DD-RSH-CAM predicts that CuInGeS4 (I-4) (+1% biaxial strain in the (100) plane) has a theoretical smallest direct gap of 2.913 eV. HSE06 gives ScAgS2 (P-42_1m, no. 113) (at the lattice parameters of ScAgSe2) a theoretical smallest direct gap of 1.811 eV. HSE06 predicts that a sheet of GeI2 (P-3m1) (4 layers) has a theoretical smallest direct gap of 2.709 eV. GW (G₀W₀@r²SCAN) gives La2Se3 (C2/c, no. 15) a theoretical smallest direct gap of 3.154 eV. As measured, La2Se3 (I-43d) has a band gap of 2.3 eV. LDA gives CaAsO2Cl (P2_1/m, no. 11) a theoretical smallest direct gap of 4.035 eV. HISS gives B3Al5As3P5 (R3m, no. 160) a theoretical smallest direct gap of 1.777 eV. LDA gives Ag2CdSiSe4 (I-42m, no. 121) (+1% [001] uniaxial strain) a theoretical smallest direct gap of 0.273 eV. LDA predicts that Mg2InNbO6 (R3) has a theoretical smallest direct gap of 3.470 eV. HSE06 predicts that PbS (Amm2, no. 38) ((001)-plane biaxial strain: +0.5%) has a theoretical smallest direct gap of 1.249 eV, an energy relative to the unstrained cell of -0.078 meV/atom and a mean in-plane stress, positive in tension of 0.115 GPa. In the lab, unstrained PbS (rocksalt, Fm-3m) shows a smallest direct gap of 0.41 eV (300 K). HSE06 predicts that Si (Pbam, no. 55) has a theoretical smallest direct gap of 1.661 eV. In the lab, Si (Fd-3m) shows a smallest direct gap of 3.4 eV (300 K). TASK predicts that BaTa2O6 (P-31m, no. 162) ((0001)-plane biaxial strain: -0.8%) has a theoretical smallest direct gap of 5.684 eV. In experiments on unstrained BaTa2O6 (tetragonal, P4/mbm), the band gap is 3.8 eV. PBEsol gives LuTeF (R-3m, no. 166) a theoretical smallest direct gap of 0.718 eV. HISS+SOC predicts that 2H-WTe2 (P63/mmc) has a theoretical smallest direct gap of 1.034 eV. HSE06 gives tetragonal SiS2 (+0.5% [100] uniaxial strain) a theoretical smallest direct gap of 4.366 eV. r2SCAN predicts that LiSbO2 (C2/c, no. 15) has a theoretical smallest direct gap of 2.911 eV. HSE06 predicts that IrAsTe (Pmn2_1, no. 31) has a theoretical smallest direct gap of 1.871 eV. HSE06 predicts that ordered Ga0.4Al0.6As (Cm, no. 8) (-2.4% uniaxial deformation along [100], cell otherwise fixed) has a theoretical smallest direct gap of 2.198 eV, an energy relative to the unstrained cell of 6.344 meV/atom and a uniaxial stress, positive in tension of -3.744 GPa. HSE06 gives Ca2Al2O5 (Ima2) a theoretical smallest direct gap of 5.304 eV. HSE12 predicts that SrCa2S3 (P-3m1) has a theoretical smallest direct gap of 4.519 eV. TM gives GaB2P3 (P3m1, no. 156) ((0001)-plane biaxial strain: +1.6%) a theoretical smallest direct gap of 1.203 eV. HSE06 gives SiO2 (C2) a theoretical smallest direct gap of 7.463 eV. In the lab, SiO2 (P42/mnm) shows an optical gap of 8.75 eV (single crystal, 290 K, optical absorption threshold). HSEsol predicts that C2H7NS (Cc) (at 4.5 GPa) has a theoretical smallest direct gap of 5.340 eV. r²SCAN+D3(BJ) gives C5H9NO6S (P-1) (+3% uniaxial strain along [001]) a theoretical smallest direct gap of 3.664 eV. HSE06 gives the (110) surface plane of ordered PbSnS1.5Se0.5 (P4mm, no. 99) (11.7 Å thin film) a theoretical smallest direct gap of 1.817 eV.